formula, space group, case, experimental value, theory, volume [Å³/atom]
post-perovskite PtCaO3, -, -, volume 11.40 Å³/atom (diffraction), hybrid DFT (HSE06), 11.3
Nb2MgN4, "P3, #143", -, -, DFT (r2SCAN), 13.8
RhTaP, "Pnma, #62", -, -, DFT (r2SCAN), 14.1
Al2Ru, "I4/mmm, #139", -, -, SG4, 13.7
Mn4Ti3Sc, "Im-3m, #229", treated as non-magnetic, -, DFT (r2SCAN), 13.5
A-type Pu2O3, -, -, volume 15.21 Å³/atom (diffraction), TM, 14.3
Ir, -, -0.8% strain applied along the [110] axis, unstrained Ir (Fm-3m): volume 14.15 Å³/atom (diffraction), rMS-RPBEl, 13.9
Cs3AuC4N4, R3c, -, -, hybrid DFT (HSE06), 26.6
TiZrGe, "P4/nmm, #129", -, -, DFT (r2SCAN), 18.1
stannite CdCu2GeS4, -, -, CdCu2GeS4 (Pmn21): volume 19.85 Å³/atom (diffraction), DFT (r2SCAN), 19.8
SnRh6Mo, "P4/mmm, #123", -, -, DFT (r2SCAN), 14.6
RuAsSe, "P2_1/c, #14", -, -, r2SCAN+rVV10+SOC, 17.5
Zn4YAg, "P6/mmm, #191", -, -, MACE-MPA-0 (machine-learned potential), 18.0
AuCa2O2Cl, "R-3m, #166", -, -, SevenNet-l3i5 (machine-learned potential), 19.4
AlNaS2, "C2/c, #15", -, -, DFT (PBEsol), 21.3
Au6Mg8Li, "R-3, #148", -, -, DFT (r2SCAN), 19.7
Sc2SeP, "R3m, #160", -, -, DFT (r2SCAN), 19.8
Tm3PmNd4Se8, "R-3m, #166", -, -, r2SCAN+rVV10, 24.6
AlInTe3, "R3c, #161", -, -, DFT (PBEsol), 29.0
LiCeI4, P2/m, -, -, r2SCAN+rVV10, 38.7
CuMoTi6, "Pmmm, #47", -, -, DFT (r2SCAN), 16.1
cubic CsGeI3, "Pm-3m, #221", -, "CsGeI3 (R3m): volume 42.79 Å³/atom (293 K, diffraction)", DFT (r2SCAN), 41.9
C3H5NSe2, P-1, -, -, rVV10, 12.8
Sc6CSb, "R-3, #148", -, -, HISS, 21.5
Mg3CaO4, Cmmm, -, -, DFT (PBEsol), 10.5
MgGePAs, I212121, -, -, DFT (PBEsol), 23.2
Zr3In, "I4/mmm, #139", -, Zr3In (Pm-3m): volume 22.18 Å³/atom (diffraction), DFT (PBEsol), 21.7
ZnNi2Y2, "Immm, #71", -, -, DFT (PBEsol), 17.7
2H-WSe2, -, -, volume 20.26 Å³/atom (diffraction), DFT-LDA, 19.5
Zn2Cu4Y, "I4/mmm, #139", -, -, GAM, 15.7
Mg9Ge5, "R-3, #148", -, -, DFT (r2SCAN), 20.0
W2ZrO8, "C2/m, #12", -, W2ZrO8 (P213): volume 17.44 Å³/atom (diffraction), r2SCAN+rVV10, 14.3